Crystal; Space group; System; Functional; Remark; Result; experiment
Ag5In2Ga4; C2/m; -; r2SCAN; -; "E_above_hull 97 meV atom⁻¹; cohesion energy 2.71 eV atom⁻¹; DOS at the Fermi level 0.32 per eV per atom; bare electronic specific heat coefficient γ 8.2 mJ/(mol K²); volumetric mass density 8.25 g/cm^3"; -
Zr4PTe4; C2/m; -; r²SCAN+rVV10; -; "E_above_hull 0.0 meV atom⁻¹; cohesion energy 5.40 eV atom⁻¹; DOS at the Fermi level 0.30 per eV per atom; bare electronic specific heat coefficient γ 6.48 mJ/(mol K²); volumetric mass density 6.58 g/cm^3; E_form (SOC) -1.229 eV atom⁻¹"; -
V5S8; C2/m; -; PBEsol+DMFT; -; electronic heat capacity coefficient 67.16 mJ/(mol K²); -
As2Se; P-3m1; -; r²SCAN+rVV10; -; "E_above_hull 27 meV atom⁻¹; cohesion energy 2.99 eV atom⁻¹; DOS at the Fermi level 0.07 per eV per atom; bare electronic specific heat coefficient γ 0.48 mJ/(mol K²); volumetric mass density 5.54 g/cm^3"; -
Cu3PSe4; I-42m; -; r2SCAN; -; "S_vib(50 K) 40.0 J/(mol K); S_vib(100 K) 108.0 J/(mol K); S_vib(200 K) 216.0 J/(mol K); S_vib(298 K) 288.0 J/(mol K); S_vib(600 K) 423.2 J/(mol K); S_vib(1000 K) 524.0 J/(mol K)"; -
Cu2HgSnTeSe3; Cm; -; r²SCAN+rVV10; -; "S_vib(50 K) 65.6 J/(mol K); S_vib(100 K) 148.8 J/(mol K); S_vib(200 K) 265.6 J/(mol K); S_vib(298 K) 341.6 J/(mol K); S_vib(600 K) 478.4 J/(mol K); S_vib(1000 K) 579.2 J/(mol K)"; -
hcp Co; P63/mmc; -; r2SCAN; -; "mean atomic volume Vat (T = 300 K) 10.79 Å3/atom; density at 300 K 9.07 g/cm^3; bulk modulus K0 in the static approximation 229 GPa; 0 K bulk modulus 223 GPa; 300 K bulk modulus 214 GPa; heat capacity at constant pressure (T = 300 K) 24.6 J/(mol K)"; volume = 11.07 Å³/atom (diffraction), density = 8.862 g/cm³ (hcp), bulk modulus = 190.4 GPa (hexagonal, single crystal, 298 K, Reuss value from single-crystal elastic constants), heat capacity = 24.81 J/(mol K) (hexagonal, 298 K)
FeIr2Pd; R3m; -; PBEsol+DMFT; -; electronic heat capacity coefficient 27.880 mJ/(mol K²); -
V2AlC MAX phase; P63/mmc; -; PBEsol+DMFT; -; electronic heat capacity coefficient 7.100 mJ/(mol K²); Sommerfeld coefficient = 9.08 mJ/(mol K²) (MAX phase, low-temperature heat capacity)
NaSr2GdFe4Ti8O24; Pmm2; -; a learned potential, harmonic, on a structure that the potential relaxed and DFT didn't; -; "first phononic band gap edge ratio from a machine-learned interatomic potential (upper/lower, 1 when there is no gap) 1; zero-point energy from a machine-learned potential 65.1 meV atom⁻¹; vibrational contribution to the entropy at T = 298 K (ML potential) 764 J/(mol K)"; -
Co3Au3In2; Pm; -; PBEsol+DMFT; -; electronic heat capacity coefficient 118.56 mJ/(mol K²); -
Sc6InGa2; Immm; -; r2SCAN; -; "E_above_hull 24 meV atom⁻¹; cohesion energy 4.08 eV atom⁻¹; DOS at the Fermi level 0.68 per eV per atom; bare electronic specific heat coefficient γ 14.31 mJ/(mol K²); volumetric mass density 4.35 g/cm^3"; -
Rh2O3(II)-type Ga2O3; -; -; r2SCAN; -; "S_vib(50 K) 2.5 J/(mol K); S_vib(100 K) 15.5 J/(mol K); S_vib(200 K) 50.0 J/(mol K); S_vib(298 K) 82.5 J/(mol K); S_vib(600 K) 156.0 J/(mol K); S_vib(1000 K) 216.5 J/(mol K)"; Ga2O3 (β, C2/m): standard entropy = 20.31 cal/(mol K) (298 K)
amorphous Ge50Zn40Al10 oxide; -; -; r²SCAN+rVV10; a learned potential made the glass; "S_vib at T = 300 K 2.35 k_B per atom; phonon zero-point energy 73.5 meV atom⁻¹"; -
Sr6Ge5N2; Pmmn; -; r2SCAN; -; "constant-volume heat capacity at 50 K 113 J/(mol K); constant-volume heat capacity at 100 K 217 J/(mol K); constant-volume heat capacity at 200 K 282 J/(mol K); constant-volume heat capacity at 298 K 302 J/(mol K); constant-volume heat capacity at 600 K 317 J/(mol K); constant-volume heat capacity at 1000 K 322 J/(mol K)"; -
CoPt2Ni; P2/m; +2.4% biaxial strain in (001), no Poisson relaxation; PBEsol+DMFT; -; electronic heat capacity coefficient 159.76 mJ/(mol K²); -
Fe3Zn; Cmmm; -; r2SCAN; -; "E_above_hull 10 meV atom⁻¹; cohesion energy 3.87 eV atom⁻¹; DOS at the Fermi level 0.36 per eV per atom; bare electronic specific heat coefficient γ 3.40 mJ/(mol K²); volumetric mass density 7.93 g/cm^3"; -
Ag2ZnSnTe2S2; Fmm2; -; r²SCAN+rVV10; -; "S_vib(50 K) 70.4 J/(mol K); S_vib(100 K) 149.6 J/(mol K); S_vib(200 K) 261.6 J/(mol K); S_vib(298 K) 336.0 J/(mol K); S_vib(600 K) 471.2 J/(mol K); S_vib(1000 K) 572.8 J/(mol K)"; -
Ba4Ag3Zn; Pmm2; -; r2SCAN; -; "E_above_hull 12 meV atom⁻¹; cohesion energy 2.51 eV atom⁻¹; DOS at the Fermi level 0.79 per eV per atom; bare electronic specific heat coefficient γ 14.80 mJ/(mol K²); volumetric mass density 5.36 g/cm^3"; -
Ta5VSn2; P-4m2; -; r2SCAN; -; "E_above_hull 28 meV atom⁻¹; cohesion energy 6.45 eV atom⁻¹; DOS at the Fermi level 0.89 per eV per atom; bare electronic specific heat coefficient γ 16.80 mJ/(mol K²); volumetric mass density 13.66 g/cm^3; E_form (SOC) -0.080 eV atom⁻¹"; -
La8CoRhPd2; P2/m; -; r2SCAN; -; "E_above_hull 88 meV atom⁻¹; cohesion energy 4.53 eV atom⁻¹; DOS at the Fermi level 0.81 per eV per atom; bare electronic specific heat coefficient γ 22.8 mJ/(mol K²); volumetric mass density 6.53 g/cm^3"; -
As24Te76 glass; -; -; r²SCAN+rVV10; -; "S_vib at T = 300 K 5.94 k_B per atom; phonon zero-point energy 18.5 meV atom⁻¹"; -
V2Re2S3Te5; P3m1; -; PBEsol+DMFT; -; electronic heat capacity coefficient 60.83 mJ/(mol K²); -
Y4PBr6; Pbam; -; r²SCAN+rVV10; -; "E_above_hull 2 meV atom⁻¹; cohesion energy 4.69 eV atom⁻¹; DOS at the Fermi level 0.18 per eV per atom; bare electronic specific heat coefficient γ 4.5 mJ/(mol K²); volumetric mass density 4.07 g/cm^3"; -